Simulation summary

crystal, symmetry, system, experimental value, functional, remark, result
K4CdSbAs(0001), R3m, -, -, r2SCAN, -, surface energy 0.15 J/m²
La5YAu6, Immm, -, -, r2SCAN, -, interband ε2 (0.5 eV) 60; interband ε2 (0.75 eV) 36; interband ε2 (1 eV) 26; interband ε2 (1.25 eV) 19; interband ε2 (1.5 eV) 14; interband ε2 (2 eV) 17
Ca3Au3In(101), Pnma, "outermost layer Ca, subsurface Ca and Ca", -, r2SCAN, -, work function 2.77 eV
ZnInAlO4, Cmcm, conduction electrons, -, HSE06+SOC, -, highest power factor over relaxation time (300 K) 2.3 ×10¹⁰ W/(m K² s); highest power factor over relaxation time (600 K) 6.2 ×10¹⁰ W/(m K² s); highest power factor over relaxation time (900 K) 11 ×10¹⁰ W/(m K² s)
Y2Ni3RuGe4, P-4m2, -, -, r2SCAN, -, elastic constant (C11) 233 GPa; elastic constant (C12) 82.3 GPa; elastic constant (C13) 107 GPa; elastic constant (C33) 217 GPa; elastic constant (C44) 77.3 GPa; elastic constant (C66) 68.5 GPa
film of CaSi on AlGaN2(000-1), -, -, -, r2SCAN, -, interface energy 0.85 J/m²
C18H6F6N2O4, P21/c, N-site vacancy (VN), -, HSE06, -, transition level above valence band (+1/0) 0.25 eV; transition level below conduction band (+1/0) 3.14 eV; transition level above valence band (0/-1) 2.66 eV; transition level below conduction band (0/-1) 0.73 eV
SrSn3Br8, R-3m, 119Sn Mössbauer spectroscopy, -, r²SCAN+rVV10, -, isomer shift against CaSnO3 or SnO2 (Sn) 4.26 mm/s; quadrupole splitting (Sn) -0.23 mm/s; field gradient Vzz (Sn) 2.75 ×10²¹ V/m²; field gradient's asymmetry (Sn) 0.11
CuSi, Immm, -, -, PBEsol, -, bulk modulus 130 GPa
Sc3AuO, I4/mcm, -, -, r2SCAN, -, plasma frequency 2.17 eV; rms Fermi velocity 3.51 ×10⁵ m/s; resistivity times mean free path 37.5 ×10⁻¹⁶ Ω m²; lowest plasma frequency 2.01 eV; highest plasma frequency 2.46 eV; resistivity times mean free path along best axis 31.2 ×10⁻¹⁶ Ω m²
As3P, Pmm2, -, -, r2SCAN, -, unscreened plasma energy of free electrons 2.38 eV; least unscreened plasma energy over polarisations 1.52 eV; lowest plasmon 18.97 eV; sunlight absorbed by an opaque piece 44 %; width of hyperbolic range 0.44 eV
"tetragonal ZnSnAs2(100) grown on cubic CdSe(100), lattice match 3", -, -, -, r²SCAN+rVV10, not checked against measurements, valence offset (film less substrate) 0.55 eV; conduction offset (film less substrate) -0.09 eV
BeSe, P42/mnm, "uniaxial strain ∥ [001]: +2%, transverse dimensions constant", "BeSe (F-43m): highest zone-centre phonon = 501 cm⁻¹ (film, Raman scattering)", GFN1-xTB (tight binding), without LO-TO splitting, top optical phonon 595 cm⁻¹
YSc3O6, P21/m, "Sc-site vacancy (VSc), Wyckoff 2e, fractional coordinates (0.45, 0.25, 0.33), defect formation energy minimized over allowed chemical potentials", -, r²SCAN with HSE06 band edges, further charges may be stable, formation energy with Fermi level in mid gap 1.76 eV
BaGd2O4, Fd-3m, -, -, r2SCAN, -, field gradient's asymmetry (O) 0.01; quadrupole coupling size (O) 1.30 MHz; highest NQR line (O) 0.391 MHz
Ti3Cu2Zn3, Immm, -, -, r2SCAN, -, "electrons per atom (filled shells, Ti 3d) 3.2; band centre from the Fermi level (filled shells, Ti 3d) -1.57 eV; electrons per atom (filled shells, Cu 3d) 9.7; band centre from the Fermi level (filled shells, Cu 3d) -3.44 eV; electrons per atom (filled shells, Zn 3d) 9.9; band centre from the Fermi level (filled shells, Zn 3d) -7.28 eV"
NdPO4, P21/c, "neutral P-site vacancy (VP), P-rich limit", -, r2SCAN, -, unrelaxed formation energy 16.72 eV; change of net moment without 4f moments 1 μB
BePb2SSe2, P-3m1, -, -, r2SCAN, -, energy of formation -0.46 eV per atom
columbite-type ZnV2O6, -, Zn self-interstitial (Zn_{i}), -, r²SCAN with HSE06 band edges, -, unpaired electrons (charge +2) 0.00; unpaired electrons (charge +1) 1
NbB, Pnma, -, -, r2SCAN, -, field gradient Vzz (Nb) 2.40 ×10²¹ V/m²; field gradient's asymmetry (Nb) 0.63; quadrupole coupling size (Nb) 18.6 MHz; highest NQR line (Nb) 3.00 MHz; field gradient Vzz (B) -0.38 ×10²¹ V/m²; field gradient's asymmetry (B) 0.65
Tb2BiO2(101), I4/mmm, "outermost layer half a plane of Bi, subsurface O", -, r2SCAN, -, tensile surface stress averaged over directions 0.8 N/m
Ru3Ir, Pmmn, -, -, r2SCAN, -, wavelength (dip in reflectance) 690 nm; reflectance (dip in reflectance) 64 %
V4GaPb, P4/mmm, -, -, vdW-DF-cx, -, density of states within about 0.2 eV of the Fermi level 0.669 states/eV per atom
SrSiN2, P21/c, Sm on the Sr site (SmSr), -, HSE06, 4f levels left out, transition level above valence band (+1/0) 3.10 eV; transition level below conduction band (+1/0) 0.98 eV; transition level above valence band (0/-1) 3.88 eV; transition level below conduction band (0/-1) 0.19 eV
C13H8Cl4N2, P-1, -, -, r²SCAN+rVV10, -, energy above hull 287 meV/atom; cohesive energy 5.01 eV/atom; density 1.63 g/cm³
γ-TiCu, P4/nmm, -, -, r2SCAN, -, quadrupole coupling size (Cu) 5.27 MHz; highest NQR line (Cu) 2.64 MHz
SrPtIn3, I4mm, -, -, r2SCAN, -, plasma frequency 5.37 eV; rms Fermi velocity 8.14 ×10⁵ m/s; resistivity times mean free path 14.5 ×10⁻¹⁶ Ω m²; lowest plasma frequency 5.15 eV; highest plasma frequency 5.47 eV; resistivity times mean free path along best axis 13.3 ×10⁻¹⁶ Ω m²
Cu2ZnSiS4, Pmn21, -, -, r2SCAN, -, largest shear thickness coupling k2 0.5 %; largest clamped film e31f 0.19 C/m²; largest harvesting figure 0.4 GPa
Mg2Pd3In, P-3m1, -, -, r2SCAN, -, shear modulus 31.7 GPa; Young's modulus 87.2 GPa; Poisson ratio 0.37; density 8.19 g/cm³; hydrostatic bulk modulus 116 GPa; universal anisotropy index 5.7
BaPd2S4, P21/m, -0.8% biaxial strain parallel to (001), -, PBE0-1/3, -, calculated band gap 3.09 eV
rutile SnO2, P42/mnm, "Ca hopping between interstitial positions, +2 charge state", -, r2SCAN, -, migration barrier (along [0 0 1]) 0.21 eV; upper bound on the migration barrier (in all three dimensions) 1.86 eV
Rb2Na2SeTe, P4mm, using the K2Na2SeTe cell parameters, -, PBEsol, -, lowest optical phonon at the zone centre (negative if imaginary) 57.30 cm⁻¹; mean electronic relative permittivity 4.228; long-wavelength refractive index (mean over directions) 2.056; birefringence (extraordinary less ordinary index) -0.015